Within r2SCAN, Ag1 Ba4 Rh1 (C2/c) is found to have an energy above the ground-state hull of 49 meV/atom, a cohesive energy (E_coh) of 2.93 eV atom⁻¹, an electronic DOS g(E_F) of 0.30 per eV per atom, a Sommerfeld parameter γ from the bare DOS at E_F of 4.26 mJ/(mol K²) and a crystal density of 5.08 g/cc.
Within r2SCAN, HZO (HfZrO4) (P21/c) is found to have a molar heat capacity at constant volume at 50 K of 17.4 J/(mol K), a molar heat capacity at constant volume at 100 K of 46.8 J/(mol K), a molar heat capacity at constant volume at 200 K of 91.8 J/(mol K), a molar heat capacity at constant volume at 298 K of 115.8 J/(mol K), a molar heat capacity at constant volume at 600 K of 139.2 J/(mol K) and a molar heat capacity at constant volume at 1000 K of 145.8 J/(mol K).
ScTi2Nb (P4/mmm) was studied in r2SCAN, where its energy above the ground-state hull equals 76 meV/atom, its cohesive energy (E_coh) equals 4.88 eV atom⁻¹, its electronic DOS g(E_F) equals 1.51 per eV per atom, its Sommerfeld parameter γ from the bare DOS at E_F equals 14.24 mJ/(mol K²) and its crystal density equals 5.00 g/cc.
B6 Fe21 Mn2 (Fm-3m) was studied in r2SCAN, where its energy above the ground-state hull equals 52 meV/atom, its cohesive energy (E_coh) equals 5.00 eV atom⁻¹, its electronic DOS g(E_F) equals 0.69 per eV per atom, its Sommerfeld parameter γ from the bare DOS at E_F equals 47.3 mJ/(mol K²) and its crystal density equals 7.35 g/cc.
In experiments on K2Si4O9 (A), the heat capacity is 71.877 cal/(mol K) (298 K). wadeite-type potassium tetrasilicate (K2Si4O9) was studied in r2SCAN, where its molar heat capacity at constant volume at 50 K equals 36 J/(mol K), its molar heat capacity at constant volume at 100 K equals 96 J/(mol K), its molar heat capacity at constant volume at 200 K equals 183 J/(mol K), its molar heat capacity at constant volume at 298 K equals 242 J/(mol K), its molar heat capacity at constant volume at 600 K equals 324 J/(mol K) and its molar heat capacity at constant volume at 1000 K equals 354 J/(mol K).
In experiments on Ag3Sn (Pmmn), the standard entropy is 187.5 J/(mol K) (298.15 K, solid-state EMF at 327-427 K). Within r2SCAN, epsilon-Ag3Sn is found to have an entropy of lattice vibrations at 50 K of 36.0 J/(mol K), an entropy of lattice vibrations at 100 K of 87.2 J/(mol K), an entropy of lattice vibrations at 200 K of 151.2 J/(mol K), an entropy of lattice vibrations at 298 K of 190.0 J/(mol K), an entropy of lattice vibrations at 600 K of 258.8 J/(mol K) and an entropy of lattice vibrations at 1000 K of 309.6 J/(mol K).
TlBiPo2 (R-3m) was studied in r²SCAN+rVV10, where its molar heat capacity at constant volume at 50 K equals 78.0 J/(mol K), its molar heat capacity at constant volume at 100 K equals 93.6 J/(mol K), its molar heat capacity at constant volume at 200 K equals 98.0 J/(mol K), its molar heat capacity at constant volume at 298 K equals 99.2 J/(mol K), its molar heat capacity at constant volume at 600 K equals 99.6 J/(mol K) and its molar heat capacity at constant volume at 1000 K equals 99.6 J/(mol K).
Within r2SCAN, Cu1 Ge2 Pr1 (Cmcm) is found to have an energy above the ground-state hull of 0.0 meV/atom, an electronic DOS g(E_F) of 0.22 per eV per atom, a Sommerfeld parameter γ from the bare DOS at E_F of 2.08 mJ/(mol K²) and a crystal density of 7.42 g/cc.
Within r²SCAN+rVV10, amorphous Ge38As29Se33 (remark: a learned potential made the glass) is found to have a vibrational entropy at 300 K of 4.59 k_B per atom and a ZPVE of 28.4 meV/atom.
Within PBEsol+DMFT, Co1 Si2 Ta1 Zr1 (I-4m2) is found to have a γ of 26.720 mJ/(mol K²).
Ag1 Ge1 Si1 Te4 (P2/c) was studied in PET-MAD, harmonic, on a structure that the potential relaxed and DFT didn't, where its MLIP ratio of the top to the bottom of the first phonon gap (1 if gapless) equals 1.31, its E_ZP (ML potential) equals 25.3 meV/atom and its S_vib (298 K, MLIP) equals 302.4 J/(mol K).
Ba2 Pd1 Sn1 (R3m) was studied in r²SCAN+rVV10, where its energy above the ground-state hull equals 126 meV/atom, its cohesive energy (E_coh) equals 3.74 eV atom⁻¹, its electronic DOS g(E_F) equals 0.55 per eV per atom, its Sommerfeld parameter γ from the bare DOS at E_F equals 5.24 mJ/(mol K²), its crystal density equals 4.89 g/cc and its formation energy per atom including spin-orbit coupling equals -0.648 eV atom⁻¹.
Within r²SCAN+rVV10, Cl6 Cu1 K2 Tl1 (I4/m) is found to have an energy above the ground-state hull of 34 meV/atom, a cohesive energy (E_coh) of 3.09 eV atom⁻¹, an electronic DOS g(E_F) of 0.12 per eV per atom, a Sommerfeld parameter γ from the bare DOS at E_F of 2.8 mJ/(mol K²), a crystal density of 3.67 g/cc and a formation energy per atom including spin-orbit coupling of -1.461 eV atom⁻¹.
Within PET-MAD, harmonic, on a structure that the potential relaxed and DFT didn't, Au2 I1 Sb1 (C2/m) is found to have a MLIP ratio of the top to the bottom of the first phonon gap (1 if gapless) of 1, an E_ZP (ML potential) of 14.8 meV/atom and a S_vib (298 K, MLIP) of 208.8 J/(mol K).
Within r2SCAN, lanthanum aluminum oxide (LaAlO3) (Imma) is found to have an entropy of lattice vibrations at 50 K of 5.0 J/(mol K), an entropy of lattice vibrations at 100 K of 20.5 J/(mol K), an entropy of lattice vibrations at 200 K of 57.0 J/(mol K), an entropy of lattice vibrations at 298 K of 90.0 J/(mol K), an entropy of lattice vibrations at 600 K of 164.0 J/(mol K) and an entropy of lattice vibrations at 1000 K of 224.5 J/(mol K).
Experimentally, ThN (Fm-3m) has a linear thermal expansion coefficient of 7.38 10⁻⁶/K (cubic, 291 to 1050 K), a heat capacity of 45.2 J/(mol K) (298 K) and a standard entropy of 57.3 J/(mol K) (cubic, 298 K). Within r2SCAN, rock-salt thorium mononitride (ThN) (Fm-3m) is found to have an α_V/3 (300 K) of 6.511 ×10⁻⁶ K⁻¹, a thermodynamic Grüneisen parameter γ_th at 300 K of 1.676, an isobaric heat capacity C_p at T = 300 K of 45.78 J/(mol K) and an entropy at 298.15 K of 58.86 J/(mol K).